First-principles data

We ran r2SCAN on chalcopyrite copper aluminium diselenide (+1% uniaxial strain along [001], other dimensions held) and found that its mean electron effective mass is 0.15 electron masses. We ran r2SCAN+U on SrMn(PO4)2 in P-3 and found that its mean spins with what they induce (Mn) is 3 μB. When Ba7Ti2Ta4O21 in R-3m (at 300 K) is calculated with r2SCAN, the frequency below which heat is carried (50%) is 54 cm-1 and the frequency below which heat is carried (90%) is 271 cm-1. We ran HSE06 on a neutral V_S center (next to 1 Ga and 2 In) in InGaSTe in Pm (32-atom cell, from the pure elements) (remark: doubtful: it includes the strain energy of another functional's geometry) and found that its formation energy is 2.40 eV. We ran r2SCAN+rVV10 on Nd2Te5 in Cmcm and found that its bulk modulus is 48 GPa. We ran r2SCAN+U on Co2OF3 in Imma and found that its energy above hull is 60 meV/atom and its density is 4.78 g/cm³. We ran r2SCAN on MnPdGe in Pnma and found that its net magnetic moment is 0.00 μB per atom. In experiments on MnPdGe (P-62m), the saturation moment per atom is 1.167 μB (powder, 6 K, saturation magnetization). When Pm-3m KHgF3(110) on F-43m InAs(110), fit 2 is calculated with r2SCAN+rVV10 with HSE06 band edges, the valence offset (film less substrate) is -2.26 eV and the conduction offset (film less substrate) is -0.381 eV.